DFT results

compound, symmetry, system, theory, remark, result, measured
Ag2Sr2AsPO8, "Amm2, orthorhombic", uniaxial strain ∥ [010]: -2%, DFT (PBEsol), without LO-TO splitting, highest optical phonon frequency at Γ 991 cm⁻¹, -
chalcopyrite Ga2AsP, I-42d, at 300 K, r2SCAN meta-GGA, -, κ_lat (a axis) 41 W/mK; lattice thermal conductivity along [010] 41 W/mK; lattice thermal conductivity along [001] 40 W/mK, "GaP0.5As0.5 (alloy, F-43m): thermal conductivity 0.14 W/(cm K) (polycrystal, 273 K, Te-, Se- or Si-doped, n = 2-4e18 cm-3)"
Pd9V2Hf, "P4/mmm, tetragonal", -, r2SCAN meta-GGA, -, mean Bader atomic volume of hafnium 12.2 Å^3; mean Bader atomic volume of vanadium 10.4 Å^3; mean Bader atomic volume of palladium 16.4 Å^3, -
SnGaSr2Te5, "Cmc21, orthorhombic", -, r2SCAN+rVV10, -, Fermi-level DOS including spin-orbit effects 0.35 per eV per atom, -
Cd2P3I, "C2/c, monoclinic", -, HSE06 hybrid DFT, -, theoretical direct band gap 2.31 eV; theoretical Eg (with SOC) 1.78 eV; theoretical spin-orbit-corrected direct band-gap energy 2.28 eV, band gap 1.74 eV (powder); Cd2P3I (Cc): band gap 1.83 eV
TbPS4, I41/acd, -, r2SCAN meta-GGA, -, "electron occupation of the 5d subshell per terbium atom 1.7; electron occupation of the 3p subshell per phosphorus atom 2.8; electron occupation of the 3p subshell per sulfur atom 4.6; sulfur 3p band centre (filled states only, valence band top at zero) -2.29 eV", -
CaLi2GeSe4, "I-42m, tetragonal", -, r2SCAN meta-GGA, -, E_hull 19 meV atom⁻¹; E_coh 3.64 eV atom⁻¹; ρ 3.98 g/cm3, -
CaAc2CoO6, P21/c, -, r2SCAN+U, -, AFM–PM transition temperature TN 1.4 K; magnetic transition temperature from mean-field theory (MFT) 1.8 K; paramagnetic Curie temperature θp -0.71 K; energy width of the spin-wave spectrum 1.4 meV; max. magnon speed 0.55 km/s; min. magnon speed 0.32 km/s, -